First-principles data

| Compound | Space group | System | Functional | Remark | Result | expt. |
|---|---|---|---|---|---|---|
| P4₂/nmc ZrO₂(001)/R3̄m NaHF₂(011̄2) heterojunction, fit 2 | - | - | r2SCAN+rVV10 with HSE06 band edges | - | valence band offset ΔEv (positive if lower in NaHF₂) 2.99 eV; conduction band offset ΔEc (positive if lower in NaHF₂) -0.727 eV | - |
| LaRhIn | P2₁/m | - | DFT-r2SCAN | - | bulk resistivity times mean free path along the axis where the product is largest 50.0 ×10⁻¹⁶ Ω m² | - |
| Ca₃Ge₄ | P6₃/m | point defect As_Ge, most favourable growth environment for this defect, position 12i, (x, y, z) = (0.09, 0.35, 0.1) | r2SCAN with HSE06 band edges | - | defect formation energy E^f for a mid-gap Fermi level 0.56 eV | - |
| HfSn | P213 | - | PBEsol + SOC | - | dimensionless electron–phonon coupling (EPC) strength λ 1.12; relative contribution of the three lowest phonon branches to λ 44 %; SC transition temperature (Tc) 5.5 K; anisotropic Tc 5.7 K; McMillan Tc 5.2 K; Allen-Dynes superconducting critical temperature 5.7 K | - |
| Sc2SiI2 | R-3m | - | Meep, on r2SCAN with the gap of HSE06 | - | wire-grid polarizer extinction ratio at 193 nm 19.1 dB; WGP transmission T (λ = 193 nm) 28 % | - |
| amorphous Ti57Ta23Pb12Si8 oxide | - | - | r2SCAN with HSE06's shift | a learned potential made the glass | calculated Tauc gap energy ET 3.926 eV; refractive index at 633 nm 2.282 | - |
| GaSbTe₃ | P2₁/m | - | r2SCAN and r2SCAN+rVV10 | - | εs 44.8 | - |
| D03 LaMg₃ | - | - | DFT-r2SCAN | - | vibrational free energy F_vib at T = 50 K 29 meV per atom; vibrational free energy F_vib at T = 100 K 25 meV per atom; vibrational free energy F_vib at T = 200 K 6 meV per atom; vibrational free energy F_vib at T = 298 K -25 meV per atom; vibrational free energy F_vib at T = 600 K -162 meV per atom; vibrational free energy F_vib at T = 1000 K -404 meV per atom | - |
| Mo₅Si₃ (pentamolybdenum trisilicide) | C2/c | point defect Hf_Mo (15-fold site), 1 out of 20 | r2SCAN+D3(BJ) | - | electronic DOS in a window of about ±0.4 eV centered on the Fermi energy 0.555 states/eV per atom | - |
| NiPt0.75Fe0.25 | P4/mmm | random alloy | DFT-r2SCAN | - | mean abs. μ_spin in Ni spheres 0.91 μ_B; mean abs. μ_spin in Pt spheres 0.34 μ_B; mean abs. μ_spin in Fe spheres 3.28 μ_B | - |
| Ta₂PdS₆ | C2/m | +3% (100) biaxial strain | HSE06+D3(BJ) | - | volume per atom 19.0 Å^3/atom | unstrained Ta2PdS6 (C2/m): volume 19.25 Å³/atom (diffraction) |
| RuGa₃ | P4₂/mnm | free holes | HSE06 + SOC | - | highest power factor normalised by the relaxation time at 300 K 10 ×10¹⁰ W/(m K² s); highest power factor normalised by the relaxation time at 600 K 28 ×10¹⁰ W/(m K² s); highest power factor normalised by the relaxation time at 900 K 54 ×10¹⁰ W/(m K² s) | - |
| FrCaBiCl₆ | P312 | - | r2SCAN+rVV10 | - | minimum bismuth–chlorine bond distance d_min 2.72 Å; minimum calcium–chlorine bond distance d_min 2.73 Å; minimum francium–chlorine bond distance d_min 3.51 Å | - |
| zinc-blende ZnS | F-43m | - | B3LYP | - | calculated smallest valence-to-conduction band separation at the same k-point 3.35 eV | band gap 3.7 eV (295 K, optical transmission) |
| Bi₃TaO₇ | P1̄ | - | DFT-r2SCAN | without LO-TO splitting | highest phonon wavenumber at q = 0 (without LO–TO splitting) 835 cm⁻¹ | - |
| Ta₂MoO₆ | P3̄1m | - | DFT-HSE06 | - | electronic dielectric constant 6.94; index of refraction 2.63; birefringence Δn 0.433; reflectance in the transparent region below the gap 0.202; electronic contribution to the polarizability 17.0 Å³ per formula unit | - |